{"formula": "CoTiMoS₆", "sg": "P2/m", "xc": "r2SCAN+rVV10", "magnetic moment per atom [μB/atom]": 0.00}
{"formula": "Hf₃Rh₂In₃", "sg": "P6̄2m", "xc": "r²SCAN", "TCR at room temperature [% per K]": 0.35, "electrical resistivity at 77 K [micro-ohm cm]": 5.3, "resistivity of a 8 nm nanowire along the most favorable of the three axes at room temperature [micro-ohm cm]": 20, "current-weighted carrier mean free path ℓ (300 K) [nm]": 7.6, "transport relaxation time τtr (Drude model, 300 K) [fs]": 13, "electronic thermal conductivity LσT at room temperature (Wiedemann–Franz) [W m-1 K-1]": 26}
{"formula": "trifluorophosphine sulfide", "sg": "Pmn2₁", "xc": "LDA", "heat of formation [eV atom⁻¹]": -2.08}
{"formula": "chalcopyrite CuBS₂", "case": "under biaxial strain of +1.6% in the (100) plane", "xc": "DD-r2SCANH", "calculated energy band gap [eV]": 2.83, "measured": "unstrained CuBS2 (I-42d): band gap = 3.61 eV (powder, UV-Vis diffuse reflectance)"}
{"formula": "magnesium germanium nitride", "sg": "Cm", "case": "Hᵢ", "xc": "DD-RSH-CAM", "trap level Et − Ev (+/-) [eV]": 3.01, "trap depth Ec − Et (+/-) [eV]": 0.38}
{"formula": "Hf₂Ni₂Rh₄B", "sg": "I4/mmm", "xc": "r²SCAN", "density of states at the Fermi energy [per eV per atom]": 0.54}
{"formula": "zinc gallium sulfide", "sg": "P3̄m1", "case": "pressure: 2 GPa", "xc": "rev-vdW-DF2", "hole eff. mass (directional harmonic avg.) [m_e]": 0.527}
{"formula": "cubic Si(110)/trigonal GeO₂(101̄0) interface", "xc": "r2SCAN+rVV10", "shortest nearest-neighbor distance across the interface [Å]": 1.62}